First-principles data

compound; symmetry; case; method; remark; result; expt.
TaNbCo2Si2; P-4m2; +0.75% biaxial strain in the (001) plane; DD-r²SCANH+SOC; doubtful: the step to a band edge, which was taken from another method's bands, may not hold here; calculated smallest valence-to-conduction band gap at the same k-point 1.748 eV; -
Cu2GeS2Te; Imm2; -; HSE06; -; "calculated smallest valence-to-conduction band gap at the same k-point 1.248 eV; orientationally averaged effective hole mass (harmonic average) 0.295 m0"; -
NaAgCdGeSe₄; No. 82; -; LDA; -; calculated smallest valence-to-conduction band gap at the same k-point 0.677 eV; -
AgPS; No. 62; at 1.5 GPa; HISS; -; calculated smallest valence-to-conduction band gap at the same k-point 1.448 eV; -
MgO; P3m1; +2.4% shear strain between [1-100] and [11-20]; revPBE0; -; calculated smallest valence-to-conduction band gap at the same k-point 6.033 eV; unstrained MgO (magnesia, Fm-3m): band gap = 7.8 eV
C₉H₇P₃; No. 2; +1% biaxial strain in the (001) plane; DD-RSH-CAM; -; calculated smallest valence-to-conduction band gap at the same k-point 2.783 eV; -
NaYIn₂Cl₆; No. 146; -; HSE06; -; "calculated smallest valence-to-conduction band gap at the same k-point 4.699 eV; orientationally averaged effective hole mass (harmonic average) 2.245 m0; Voigt–Reuss–Hill shear modulus 6.14 GPa; E_Hill 16.15 GPa; C11 26.45 GPa; C12 15.91 GPa"; -
ScAl₃B₂N₆; No. 156; at 10 GPa; optB88-vdW; -; calculated smallest valence-to-conduction band gap at the same k-point 2.165 eV; -
Hg₄ZnS₅; No. 119; (100) slab, 6.1 Å film; HSE12; -; calculated smallest valence-to-conduction band gap at the same k-point 2.179 eV; -
Al₄NP₂As; No. 25; -; HSE06; -; calculated smallest valence-to-conduction band gap at the same k-point 1.533 eV; -
Cu₂SiS₃; No. 36; -1% biaxial strain in the (001) plane; PBE0-1/3; -; "calculated smallest valence-to-conduction band gap at the same k-point 4.076 eV; E_strained − E_unstrained 1.794 meV atom⁻¹; direction-averaged in-plane stress σ_ip (positive for tension) -1.621 GPa"; unstrained Cu2SiS3 (Cc): band gap = 2.56 eV (powder)
GaAl₂Sb₃; No. 44; -; HSE06; -; calculated smallest valence-to-conduction band gap at the same k-point 1.668 eV; -
Kr (krypton); No. 194; at 4 GPa; r²SCAN+D3(BJ); -; calculated smallest valence-to-conduction band gap at the same k-point 8.459 eV; Kr (Fm-3m) at ambient pressure: band gap = 11.6 eV (exciton series limit in absorption and reflection)
Ga₂SeTe₂; No. 9; -1% biaxial strain in the (010) plane; TASK; -; calculated smallest valence-to-conduction band gap at the same k-point 2.051 eV; unstrained Ga2SeTe2 (defect zincblende with ordered vacancy planes, F-43m): band gap = 1.22 eV (optical transmission and reflectance)
CaPb₂O₅; No. 15; -; DD-PBE0; -; calculated smallest valence-to-conduction band gap at the same k-point 1.741 eV; -
Cd2MgS2Te; P3m1; -; HSE06; -; calculated smallest valence-to-conduction band gap at the same k-point 1.006 eV; -
Al₅P₂As₃; No. 119; at 4 GPa; HSE06; -; "calculated smallest valence-to-conduction band gap at the same k-point 2.198 eV; median optical transition energy 5.717 eV"; -
PSCl; P3m1; -; HSE06+D3(BJ); -; "calculated smallest valence-to-conduction band gap at the same k-point 1.819 eV; orientationally averaged effective hole mass (harmonic average) 0.770 m0"; -
BeCd₂Te₃; No. 156; -; HISS+SOC; -; calculated smallest valence-to-conduction band gap at the same k-point 1.957 eV; -
stannite-type Cu₂ZnSiTe₄; -; at 6 GPa; GW (G0W0 from HSE06); -; calculated smallest valence-to-conduction band gap at the same k-point 1.440 eV; Cu2ZnSiTe4 (tetragonal, I-42m) at ambient pressure: band gap = 1.47 eV
RaSr2S3; P-3m1; -; HSE06; -; calculated smallest valence-to-conduction band gap at the same k-point 3.612 eV; -
SrCaZr₂O₆; No. 44; -; HSE03+SOC; -; "calculated smallest valence-to-conduction band gap at the same k-point 5.108 eV; Voigt–Reuss–Hill shear modulus 85.91 GPa; E_Hill 219.4 GPa; Poisson's ratio ν_H in the Hill approximation 0.277; longitudinal acoustic velocity (polycrystalline average) 7.447 km s⁻¹; polycrystalline shear wave velocity 4.137 km s⁻¹"; -
C₄H₁₂F₄O₂S₂Sn₂; No. 2; at 3 GPa; HISS+SOC; -; calculated smallest valence-to-conduction band gap at the same k-point 5.746 eV; -
C₄H₆O₂S₂; No. 2; at 6 GPa; DD-r²SCANH; -; calculated smallest valence-to-conduction band gap at the same k-point 4.817 eV; -